At the HSE06 hybrid DFT level, SnGeSe4 (Cmmm) shows a calculated band gap of 0.00 eV.
At the r2SCAN+rVV10 level, KLuO2 (R-3m) shows a density of 6.77 g/cm³, an energy above competing phases of -176 meV/atom and a cohesive energy of 5.85 eV/atom.
According to HSE06 hybrid DFT, the (11-20) face of SrAg2SeTe (P3m1) (6.8-Å-thick slab) has a surface energy of 0.40 J/m2.
At the r2SCAN with HSE06 band edges level, an O vacancy in monazite-type bismuth orthophosphate (4e site (0.41, 0.2, 0.12)) (remark: further charges may be stable) shows a zero phonon line (hole capture at charge 0) of 2.68 eV, a relaxation energy (hole capture at charge 0) of 1.42 eV, a mean phonon energy (hole capture at charge 0) of 65 meV, a lower bound on the Huang Rhys factor (hole capture at charge 0) of 21.8, a classical barrier to nonradiative capture (hole capture at charge 0) of 0.28 eV and an emission peak if radiative (hole capture at charge 0) of 1.26 eV.
According to r2SCAN meta-GGA, Ho5Co2Bi (I4/mcm) has a field gradient Vzz (Co) of 2.26 ×10²¹ V/m², a field gradient's asymmetry (Co) of 0.54, a quadrupole coupling size (Co) of 23.0 MHz, a highest NQR line (Co) of 4.77 MHz, a field gradient Vzz (Bi) of -1.70 ×10²¹ V/m² and a field gradient's asymmetry (Bi) of 0.24.
At the r2SCAN+rVV10 level, SrLaRh (P3m1) shows a permittivity at 633 nm (ε1) of 0.20 and a permittivity at 633 nm (ε2) of 14.
According to HSE06 hybrid DFT, Mn5Ge3 (Im-3m) has a net moment of 2.05 μB/atom. Experiment gives Mn5Ge3 (P63/mcm) a net moment of 1.62 μB/atom (on a bulk sample).
According to r2SCAN meta-GGA, Y3Mg3Pt2Al (P-62m) has a resistivity times mean free path along worst axis of 29.9 ×10⁻¹⁶ Ω m².